| compound | symmetry | system | theory | calculated band gap E_g [eV] | lab value |
|---|---|---|---|---|---|
| NbSi2O6 | No. 162 | keeping the NbGe2O6 lattice | r2SCAN meta-GGA | 0.0 | - |
| Sc2InN3 (scandium indium nitride) | No. 71 | - | B3PW91 | 2.6 | - |
| TiIrP (titanium iridium phosphide) | No. 11 | - | HSE06 hybrid DFT | 0.0 | - |
| Sc8CAs3Se4 | No. 166 | - | r2SCAN meta-GGA | 0.0 | - |
| HfNi2Si2 (hafnium nickel silicide) | No. 139 | - | HSE06 hybrid DFT | 0.0 | - |
| chalcopyrite magnesium silicon phosphide | - | - | DFT (PBE) | 1.4 | band gap = 2.34 eV (chalcopyrite, UV-vis-NIR transmittance) |
| CsAu2P | Cmcm | (010) surface, 21.6 Å film | HSE06 hybrid DFT | 1.6 | - |
| CrFe2ScN (chromium iron scandium nitride) | No. 123 | - | r²SCAN+SOC | 0.0 | - |